DFT results

At the HSE06+D3(BJ) level, BaS₂O₆ [#146] (in the CaS₂O₆ lattice) (remark: without LO-TO splitting) shows a top zone-centre optical mode of 1283 1/cm.

According to r2SCAN, a neutral Ba vacancy in BaCu(CO3)F2 [Pbcm] (Ba-rich) has an energy of formation with atoms fixed at their unrelaxed positions of 10.81 eV and a net magnetic moment change Δμ of 2 Bohr magnetons.

According to r2SCAN, half-Heusler ZrCoAs has a compression modulus of 163 GPa.

At the r2SCAN with HSE06 band edges level, the point defect Al_Zn in ZnSiAsP [#24] (optimal growth conditions for forming the defect) shows a defect formation energy E^f for a mid-gap Fermi level of 0.32 eV.

At the HSE06+SOC level, electrons in Sr₄Al₆MoO₁₆ [#119] (remark: The electrons are so heavy that they may hop rather than move in bands, which the calculation assumes) shows a thermoelectric power at 300 K and a carrier density of 1e+18 cm⁻³ of -688 μV K⁻¹, a thermoelectric power at 300 K and a carrier density of 1e+19 cm⁻³ of -490 μV K⁻¹, a thermoelectric power at 300 K and a carrier density of 1e+20 cm⁻³ of -293 μV K⁻¹ and a thermoelectric power at 300 K and a carrier density of 1e+21 cm⁻³ of -98 μV K⁻¹.

At the r2SCAN level, Lu substituting for Y in MgYCu [P-62m] (11.1% Lu) shows an electronic density of states near the Fermi level (within about 0.4 eV) of 0.794 states/eV per atom.

At the r2SCAN level, MgZr₂H₆ [#164] shows a volume per atom of 9.0 A^3/atom.

According to PBEsol, K₂MnCl₄Br₂ [#139] (+2.4% uniaxial strain parallel to [001]) has an electron effective mass of 0.69 m_e.

At the r2SCAN+rVV10 level, Tl₈S₃I₂ [#12] shows a ΔE_hull of 73 meV atom⁻¹, an atomization energy per atom of 2.83 eV per atom, a theoretical density of 7.25 g/cm^3 and a formation energy E_f calculated with spin–orbit coupling (SOC) of -0.371 eV per atom.

According to r2SCAN+rVV10, CsCuHfTe3 [Cmcm] has a volume per atom of 31.6 A^3/atom.

At the the study of adsorption in HSE06+D4 (starting from r2SCAN's structures) level, the (0001) face of hexagonal ditungsten trinitride (slab: large) shows an adsorption energy of oxygen from HSE06 with the D4 dispersion correction of -1.113 eV.

At the r2SCAN level, ZnCr5S8 [I-4m2] (at 300 K) shows a force from third-order IFCs as % of that from second-order IFCs at classical thermal displacements of 16, a percent 4-phonon contribution to τ⁻¹ of heat-carrying phonons of 5 and a percentage contribution of tunneling to thermal conductivity of 2.

At the HSE12s level, Hf₇PdN₈ [#8] (near pair) shows an electronic density of states near the Fermi level (within about 0.4 eV) of 0.183 states/eV per atom.

At the HSE06 level, chalcopyrite silver aluminum selenide (+0.5% uniaxial strain parallel to [001]) shows a calculated minimum direct band gap of 2.322 eV, a median optical transition energy of 6.598 eV, a strain energy per atom of 0.054 meV atom⁻¹ and an applied uniaxial stress (σ > 0 for tension) of 0.156 GPa. Experimentally, unstrained AgAlSe2 (I-42d) has a band gap of 2.7 eV (powder, diffuse reflectance).

At the r2SCAN+rVV10 level, a MgF₂(110)/TlCl(110) stack shows a work per unit area to separate the interface into two free surfaces of 0.482 J/m^2, a d_min (film–substrate) of 2.49 Å and an interfacial dipole energy of 1.14 eV.

According to r2SCAN, ZrVMn [#74] has a normalized volume derivative of the magnetic moment, (V/M)(dM/dV) of 1.74 and a hydrostatic bulk modulus of 103 GPa.